1. zinc-blende BP (F-43m), -3% biaxial strain in the (001) plane: PBE0 calculated direct band gap 4.951 eV [lab value: BP (F-43m): smallest direct gap 4.25 eV (film, photo- and electroreflectance)]
2. rhombohedral potassium yttrium selenide KYSe2 (R-3m): DFT-r2SCAN hole effective mass (harmonic mean over directions) 0.481 m₀